Computed values

According to DFT-r2SCAN, Zr6Ru5Al7 [P63/mcm] has an atomic volume of 16.7 Å3/atom.

At the DFT-PBEsol level, As2 O8 Sr1 Zr1 [C2/m] shows an atomic volume of 15.1 Å3/atom.

According to PET-OMAD-S+D3(BJ) (machine-learned potential), Mg4Si3GeN8 [P1] (+1.2% uniaxial strain along [010]) has an atomic volume of 10.8 Å3/atom.

According to r2SCAN+U, As1 F48 Ga7 Ti8 [P-1] has an atomic volume of 12.7 Å3/atom.

According to DFT-HSE06, lithium aluminum ditelluride (LiAlTe2) [P3m1] has an atomic volume of 26.2 Å3/atom.

At the DFT-PBEsol level, Ir1 Li1 S2 [P-3m1] shows an atomic volume of 15.6 Å3/atom.

According to DFT-PBEsol, Co2 Fe1 Ga1 [P4/mmm] has an atomic volume of 11.2 Å3/atom. Experiment gives Co2 Fe1 Ga1 (Fm-3m) a volume of 11.80 Å³/atom (diffraction).

According to DFT (LDA), zirconium disulphide (ZrS2) [R-3m] has an atomic volume of 21.7 Å3/atom.